Simulation summary

Compound & Symmetry & System & Method & Remark & Result & experiment \\
\hline
Ge3Sn2SeTe4 & Imm2 & +2% biaxial strain in the (001) plane & HSE06 hybrid DFT & - & unit cell dimension a 4.298 angstrom; cell length b 6.227 angstrom; cell length c 22.00 angstrom; calculated density 5.892 g/cm3; avg. NN distance r$_{NN}$ 2.847 angstrom; minimum distance from Te to its nearest neighbors 2.801 angstrom & - \\
hexagonal WPt$_5$ & P$\bar{6}$2m & - & r2SCAN meta-GGA & - & mean atomic volume 15.3 Å3/atom & - \\
α-GaPO4 & P3121 & - & r2SCAN meta-GGA & - & compression modulus 42 GPa & - \\
orthorhombic Ba$_3$BiN$_2$ & Cmcm & - & r2SCAN+rVV10 & - & bismuth electric field gradient (V$_{zz}$) 9.35 ×10²¹ V/m²; bismuth electric field gradient (EFG) asymmetry parameter 0.20; size of the Bi NMR quadrupolar coupling C$_Q$ 95.4 MHz; max. NQR freq. (Bi) 15.9 MHz; nitrogen electric field gradient (V$_{zz}$) -3.91 ×10²¹ V/m²; nitrogen electric field gradient (EFG) asymmetry parameter 0.68 & - \\
hexagonal Te$_2$Se & P6$_3$mc & holes & r2SCAN + spin-orbit coupling & The undoped crystal's own electrons and holes change the coefficient by 10 μV/K or more up to 10¹⁹ per cm³ at 600 K and up to 10²⁰ at 900 K, and the second set's often at heavier doping and lower temperature too. Those values, of which some even have their sign reversed, hang on the gap, and on giving electrons and holes the same relaxation time. r2SCAN usually makes a gap too narrow. HSE06 gives these bands a gap of 0.41 eV & S (300 K, doping 1e+18 cm⁻³) 593 uV/K; S (300 K, doping 1e+19 cm⁻³) 402 uV/K; S (300 K, doping 1e+20 cm⁻³) 228 uV/K; S (300 K, doping 1e+21 cm⁻³) 85 uV/K & - \\
monoclinic tantalum oxyphosphate & Cc & - & r2SCAN meta-GGA & - & E$_{coh}$ with spin-orbit coupling 6.38 eV atom⁻¹ & - \\
amorphous Ge$_{25}$Sb$_{39}$Te$_{36}$ & - & - & r2SCAN with HSE06's shift & a learned potential made the glass & RI at 1550 nm 5.269 & - \\
InAlP2 & P-4m2 & P on In's site & DD-RSH-CAM & - & zero-phonon energy for electron capture at a centre of charge +2 1.25 eV; relaxation energy E$_{rel}$ (electron capture, initial charge +2) 0.25 eV; ⟨ħω⟩ (e⁻ capture, initial q = +2) 35 meV; S (Huang–Rhys, lower bound) for e⁻ capture at q = +2 7.2; classical barrier for nonradiative electron capture in the +2 charge state 1.00 eV; PL peak position for radiative electron capture by the +2 charge state 1.00 eV & - \\
orthorhombic Hf$_4$WMoTe$_4$ & Cmmm & (010) surface & r2SCAN+rVV10 & - & surface energy γ 0.25 J m-2 & - \\
hexagonal Zr$_6$FeGa$_2$ & P$\bar{6}$2m & - & r2SCAN meta-GGA & metallic, and in good metals electrons carry most of the heat & K/μ 2.07; speed of longitudinal sound waves 4.99 km/s; transverse speed of sound 2.71 km/s; average sound speed v$_{avg}$ 3.02 km/s; Debye temperature θ$_D$ 332 K; minimum lattice thermal conductivity κ$_{min}$ 0.79 W/m·K & - \\
trigonal GeAtBr & P3m1 & - & r2SCAN shifted to the HSE06 gap + spin-orbit coupling & - & calculated absorption edge offset above E$_g$ 0.15 eV; direct absorption onset at α = 10 μm⁻¹ 2.41 eV; 589 nm absorption coefficient due to k-conserving transitions 2.2 per μm; ideal PCE at 0.5 μm absorber thickness (direct transitions only) 21.3 % & - \\
monoclinic IrAg$_2$Ga$_8$ & C2/m & - & r2SCAN meta-GGA & - & mean Bader effective charge Q$_B$ of Ir -1.34 e; mean Bader effective charge Q$_B$ of Ag -0.25 e; mean Bader effective charge Q$_B$ of Ga 0.23 e & - \\
lime (calcium oxide) & - & - & r2SCAN+U, scaled to measurement & - & photoluminescence (PL) emission energy of divalent manganese from r2SCAN with a Hubbard U correction 2.02 eV & - \\
orthorhombic Rb$_2$GeSb$_2$ & Ibam & on the lattice of Rb2SnSb2 & DFT (PBEsol) & - & Debye temperature derived from elastic moduli 124.4 K & - \\
alpha-Sr2CrO4 & I4/mmm & - & r2SCAN+U & - & 3d orbital population per Cr atom (occupied states) 4.0; centroid of the occupied Cr 3d PDOS (E$_{VBM}$ = 0) -3.28 eV; 2p orbital population per O atom (occupied states) 5.1; centroid of the occupied O 2p PDOS (E$_{VBM}$ = 0) -2.56 eV & - \\
tetragonal Rh$_5$Pt & P4/mmm & - & r2SCAN meta-GGA & - & wavelength at the reflectance minimum 400 nm; reflectivity at the dip 74 % & - \\
tetragonal ordered Mo$_{0.5}$W$_{0.5}$Si$_2$ & P4/nmm & +2% biaxial strain in the (001) plane, other dimensions held & r2SCAN meta-GGA & doubtful & E(ε) − E(0) 17.37 meV atom⁻¹ & - \\
R3m GeTe(11$\bar{2}$0) grown on Cm B$_4$C(010) & - & - & r2SCAN+rVV10 & - & shortest film–substrate distance 2.02 angstrom & - \\
rhombohedral Ca$_3$La$_3$YS$_8$ & R$\bar{3}$m & - & r2SCAN+rVV10 & - & stiffness matrix element C$_{11}$ 116 GPa; stiffness matrix element C$_{12}$ 36.4 GPa; stiffness matrix element C$_{13}$ 44.0 GPa; stiffness matrix element C$_{33}$ 90.2 GPa; stiffness matrix element C$_{44}$ 48.0 GPa; stiffness matrix element C$_{14}$ -15.2 GPa & - \\
Ba3Si2B6O16 & P-1 & interstitial H & HSE06 hybrid DFT & - & E(1+/1-) - E$_{VBM}$ 4.07 eV; E$_{CBM}$ - E(1+/1-) 3.30 eV & - \\
tetragonal Sr$_2$Au$_4$Ge$_3$Sb & P$\bar{4}$m2 & - & r2SCAN meta-GGA & - & DOS at the Fermi level (SOC included) 0.36 per eV per atom & - \\
tetragonal AgBiOS & P4/nmm & - & r2SCAN meta-GGA & - & K/μ 2.62; speed of longitudinal sound waves 3.92 km/s; transverse speed of sound 1.97 km/s; average sound speed v$_{avg}$ 2.21 km/s; Debye temperature θ$_D$ 252 K; minimum lattice thermal conductivity κ$_{min}$ 0.64 W/m·K & - \\
face-centered cubic aluminum & - & +1.12% shear strain between [001] and [110] & DFT (PBEsol) & - & electronic DOS in a window of about ±0.2 eV centered on the Fermi energy 0.385 states/eV per atom; average electron speed at the Fermi level 14.86 10⁵ m/s; direction-averaged ω$_p$ 12.38 eV; directionally averaged resistivity–mean free path product 5.127 10⁻¹⁶ Ω m²; E(ε) − E(0) 0.397 meV atom⁻¹; shear stress τ 0.525 GPa & unstrained Al (Fm-3m): plasma energy 12.5 eV (Drude fit to optical data), product of resistivity and mean free path 7.6 10⁻¹⁶ Ω m² (single crystal, by Fuchs' model, residual resistivity against thickness) \\
cubic K$_3$SbO$_4$ & P$\bar{4}$3n & - & DFT (PBEsol) & - & calculated energy gap 2.73 eV & - \\
monoclinic IGZO & P2/m & F–F defect pair (FO–FO), an ordered alloy & r2SCAN meta-GGA & - & E$_{rel}$ (lowest found at r = 4.42 Å, q = +2, zero at the nearest pair) 0.09 eV; E$_{rel}$ (lowest found at r = 4.47 Å, q = +2, zero at the nearest pair) 0.06 eV & - \\
tetragonal Rh$_4$AgGa$_5$ & P4/mmm & - & r2SCAN meta-GGA & - & free-carrier plasma energy without interband screening 3.98 eV; minimum unscreened plasma energy over polarizations 3.88 eV; energy of the lowest plasmon mode 18.43 eV; −ε$_1$/ε$_2$ at 633 nm 0.30; solar absorptance of an opaque sample 41 %; visible light transmittance of a 10 nm film 29 % & - \\
rhombohedral La$_6$CoRh & R$\bar{3}$ & - & r2SCAN meta-GGA & - & net spin moment 0.00 Bohr magnetons per atom & - \\
CaAl4S7 & Pmn21 & Ca vacancy, in the growth that favours it most & r2SCAN with HSE06 band edges & further charges may be stable & E$_f$(q = +4, E$_F$ = E$_{VBM}$) 0.12 eV; E$_f$(q = +3, E$_F$ = E$_{VBM}$) -0.44 eV; E$_f$(q = +2, E$_F$ = E$_{VBM}$) -0.52 eV; E$_f$(q = +1, E$_F$ = E$_{VBM}$) 1.20 eV; E$_f$(q = 0, E$_F$ = E$_{VBM}$) 1.80 eV; E$_f$(q = -1, E$_F$ = E$_{VBM}$) 2.92 eV & - \\
ordered Hf$_{0.5}$Zr$_{0.5}$O$_2$ & Pc & Mg–Sr defect pair (MgHf–SrHf), an ordered alloy & r2SCAN meta-GGA & the host may rearrange around Mg_Hf–Sr_Hf(-2) & E(0/2-) - E$_{VBM}$ 0.32 eV; E(2-/4-) - E$_{VBM}$ 1.17 eV & - \\
orthorhombic Ag$_3$PSe$_4$ & Pmn2$_1$ & - & HSE06 hybrid DFT & doubtful: this method may have relaxed the cell to another structure than the given one & mean atomic volume 25.2 Å3/atom & - \\
amorphous B$_2$O$_3$/P$_2$O$_5$-doped SiO$_2$ (14 mol% B$_2$O$_3$ and 2.9 mol% P$_2$O$_5$) & - & - & r2SCAN+rVV10 & a learned potential made the glass; the cells have voids; this method failed its lab check; its conductivities tend to be low & Allen–Feldman thermal conductivity κ$_{AF}$ at T = 600 K 0.975 W/m·K & - \\
wurtz-stannite Cu$_2$MgSiSe$_4$ & - & - & r2SCAN meta-GGA & - & ω$_{LO}$,max 433 cm⁻¹ & - \\